Simulation summary

When hole carriers in Mg2ZnO3 in Cmc21 is calculated with HSE06 + spin-orbit coupling, the Seebeck coefficient α for a doping density of 1e+18/cm³ at 900 K is 864 uV/K, the Seebeck coefficient α for a doping density of 1e+19/cm³ at 900 K is 666 uV/K, the Seebeck coefficient α for a doping density of 1e+20/cm³ at 900 K is 469 uV/K and the Seebeck coefficient α for a doping density of 1e+21/cm³ at 900 K is 278 uV/K.
When olivine cobalt(III) phosphate is calculated with r2SCAN+U, the maximum integrated spin magnetization within an atomic sphere is 2.98 μB, the splitting between spin-up and spin-down bands averaged over the top 1 eV of filled states is 0.019 eV and the average spin splitting in the lowest 1 eV of unoccupied states is 0.006 eV. When CoPO4 (Pnma) is measured, the ordered moment is 3.1 μB (for Co, neutron powder diffraction).
We ran PET-MAD-S 1.6 (machine-learned potential) on Y3Ru2Ge4 in C2/m and found that its bulk elastic modulus is 96 GPa.
When La3Rh4Si4 in I-43m is calculated with r2SCAN, the unscreened plasma energy of the conduction electrons is 2.12 eV, the position of the lowest plasmon resonance is 14.13 eV, the absorptance averaged over the solar spectrum in the opaque limit is 50 %, the T_lum (film thickness 10 nm) is 29 % and the average interband contribution to Im(ε) in the 800–2500 nm range is 24.